First-principles data

compound & space group & functional & remark & ΔE$_{f}$ [eV/atom] & observed \\
\hline
orthorhombic S$_{6}$SeTeY$_{8}$ & #71 & r2SCAN & - & -2.1 & - \\
orthorhombic CoLa$_{2}$Mg$_{4}$Pt & #38 & r2SCAN & - & -0.4 & - \\
rhombohedral AsCaClSr & #160 & r2SCAN+rVV10 & - & -2.0 & - \\
monoclinic Ag$_{3}$BrRu$_{4}$Te$_{9}$ & #4 & r2SCAN+rVV10 & - & -0.3 & - \\
tetragonal Ag$_{16}$B$_{8}$Ga$_{7}$S$_{32}$Y & #82 & r2SCANh & - & -0.6 & - \\
Zr4Se5S3 & Pm & rVV10 & - & -1.5 & - \\
Heusler MnNi$_{2}$Sn & - & revPBE+D3 & D3 may have made this false & -0.2 & formation enthalpy = -119 kJ/mol (by high-temperature direct reaction calorimetry) \\
orthorhombic MgNbTi & #67 & r2SCAN & - & 0.0 & - \\